{"formula": "SnGeAs₂Se₂", "sg": "Pnna", "xc": "LDA", "energy of mixing from GeAsSe and SnAsSe in the Pnna structure [meV/atom]": 7.404}
{"formula": "Ti4CBi2N", "sg": "P-3m1", "xc": "r2SCAN", "reflectance (450 nm) [%]": 48, "reflectance (550 nm) [%]": 53, "reflectance (633 nm) [%]": 55, "reflectance (650 nm) [%]": 56}
{"formula": "Bi2O2Se", "sg": "I4/mmm", "case": "+3% biaxial strain in the (110) plane", "lab value": "unstrained Bi2O2Se (I4/mmm): volume 18.49 Å³/atom (diffraction)", "xc": "PET-MAD-S 1.6 (machine-learned potential)", "volume [Å³/atom]": 19}
{"formula": "C16H36Ag2N8O8", "sg": "P-1", "xc": "r2SCAN+rVV10", "energy above hull [meV/atom]": 182, "cohesive energy [eV/atom]": 4.27, "density [g/cm³]": 2.03}
{"formula": "Mn₅PdCo₆", "sg": "Cmmm", "xc": "MACE-MPA-0 (machine-learned potential)", "shear modulus (Hill average) [GPa]": 74.36, "Young's modulus (Hill average) [GPa]": 194.1, "Poisson's ratio (Hill average)": 0.305, "longitudinal speed of sound in a polycrystal [km/s]": 5.625, "transverse speed of sound in a polycrystal [km/s]": 2.978, "elastic Debye temperature [K]": 431.4}
{"formula": "Ti₂FeCo₃", "sg": "P3̄m1", "xc": "r2SCAN with spin–orbit coupling", "magnetic anisotropy constant [MJ/m³]": 0.16, "magnetic anisotropy energy [meV per magnetic atom]": 0.019, "magnetic hardness parameter": 0.44, "bound on the energy product [kJ/m³]": 192, "spin magnetisation [T]": 1.00}
{"formula": "rock-salt CrN", "sg": "Fm-3m", "xc": "PBEsol+DMFT", "remark": "not the ground state", "largest lasting moment of a d shell in the paramagnet [μB]": 2.642, "largest instantaneous moment of a d shell [μB]": 2.898}
{"formula": "Ti₅PdZn₄", "sg": "Pmmm", "xc": "r2SCAN", "plasma frequency [eV]": 3.57, "rms Fermi velocity [×10⁵ m/s]": 3.65, "resistivity times mean free path [×10⁻¹⁶ Ω m²]": 15.1, "lowest plasma frequency [eV]": 3.25, "highest plasma frequency [eV]": 3.87, "resistivity times mean free path along best axis [×10⁻¹⁶ Ω m²]": 13.1}
{"formula": "defect chalcopyrite zinc selenogallate", "case": "praseodymium-on-zinc substitution", "xc": "r2SCAN with HSE06 band edges", "zero phonon line (hole capture at charge -1) [eV]": 2.25, "relaxation energy (hole capture at charge -1) [eV]": 0.70, "mean phonon energy (hole capture at charge -1) [meV]": 16, "lower bound on the Huang Rhys factor (hole capture at charge -1)": 43.4, "classical barrier to nonradiative capture (hole capture at charge -1) [eV]": 0.85, "emission peak if radiative (hole capture at charge -1) [eV]": 1.55}
{"formula": "tin dibromide (SnBr₂)", "sg": "C2/m", "case": "external pressure of 4 GPa", "xc": "r2SCAN+rVV10", "volume [Å³/atom]": 28}
{"formula": "Y₈Sb₃AsTe₄", "sg": "R3̄m", "xc": "r2SCAN+rVV10", "mean Bader basin volume (Y) [Å³]": 16.9, "mean Bader basin volume (Sb) [Å³]": 41.0, "mean Bader basin volume (As) [Å³]": 35.6, "mean Bader basin volume (Te) [Å³]": 41.3}
{"formula": "Pb₂IrBr₈", "sg": "P1̄", "xc": "r2SCAN+rVV10", "nearest neighbours (Ir–Br) [Å]": 2.47, "nearest neighbours (Pb–Br) [Å]": 2.85}
{"formula": "LaZnFeTiO₆", "sg": "Pc", "xc": "r2SCAN+U", "bulk modulus [GPa]": 137}
{"formula": "MgGa₂Se₂S₂", "sg": "R3̄m", "case": "gallium monovacancy, Δμ at the growth limit of lowest defect ΔH_f", "xc": "r2SCAN+rVV10 with HSE06 band edges", "remark": "further charges may be stable", "formation energy with Fermi level at valence band top (charge +3) [eV]": 1.55, "formation energy with Fermi level at valence band top (charge +2) [eV]": 0.92, "formation energy with Fermi level at valence band top (charge +1) [eV]": 0.97, "formation energy with Fermi level at valence band top (charge 0) [eV]": 2.36, "formation energy with Fermi level at valence band top (charge -1) [eV]": 3.08, "formation energy with Fermi level at valence band top (charge -2) [eV]": 4.99}
{"formula": "niobium subnitride (Nb₂N)", "sg": "R3̄m", "case": "external pressure of 8 GPa", "xc": "r2SCAN+SOC", "volume [Å³/atom]": 13}
{"formula": "Pd₃InSn₂", "sg": "Cmcm", "xc": "r2SCAN", "unscreened plasma energy of free electrons [eV]": 6.49, "least unscreened plasma energy over polarisations [eV]": 5.35, "lowest plasmon [eV]": 9.64, "plasmonic quality −ε1/ε2 at 633 nm": 0.97, "sunlight absorbed by an opaque piece [%]": 29}